Calculated properties

B3LYP predicts that filled skutterudite PrRu4P12 has a cell length a of 8.159 angstrom. Experimentally, it has a = 8.052 Å (filled skutterudite).
HSE06 gives In3GaAl2As6 in Cm (+2.4% biaxial strain in the (001) plane) a cell length a of 14.13 angstrom, a lattice parameter b of 4.255 angstrom, a c lattice constant of 11.57 angstrom, a mass per unit volume of 4.854 g/cc, a mean nearest-neighbour (NN) spacing of 2.522 angstrom and a minimum first-shell distance around Ga of 2.483 angstrom.
HSE06 gives Cu2HgZrS2Te2 in C2 (-2.25% uniaxial strain along [001]) a cell length a of 13.19 angstrom, a lattice parameter b of 5.963 angstrom, a c lattice constant of 5.787 angstrom, a mass per unit volume of 5.968 g/cc, a mean nearest-neighbour (NN) spacing of 2.454 angstrom and a minimum first-shell distance around S of 2.325 angstrom.
r2SCAN predicts that W4Ag in I4/m has a cell length a of 7.117 angstrom and a c lattice constant of 3.193 angstrom.
r2SCAN predicts that GeSi2 in I-4m2 has a cell length a of 3.896 angstrom, a c lattice constant of 16.51 angstrom, a mass per unit volume of 3.414 g/cc, a mean nearest-neighbour (NN) spacing of 2.379 angstrom, a minimum first-shell distance around Ge of 2.393 angstrom and a longest Ge bond length in the first coordination shell of 2.397 angstrom.
AM05 gives MgCu2-type ScNi2 a cell length a of 6.814 angstrom. Experiment gives it a = 6.926 Å (diffraction).
r2SCAN predicts that MgScNO in P4/mmm (at 10 GPa) has a cell length a of 3.065 angstrom, a c lattice constant of 4.303 angstrom, a mass per unit volume of 4.077 g/cc, a mean nearest-neighbour (NN) spacing of 2.151 angstrom, a minimum first-shell distance around Mg of 2.151 angstrom and a longest Mg bond length in the first coordination shell of 2.168 angstrom.
r2SCAN predicts that BaSc2O4 in I4_1/amd has a cell length a of 6.678 angstrom and a c lattice constant of 9.440 angstrom.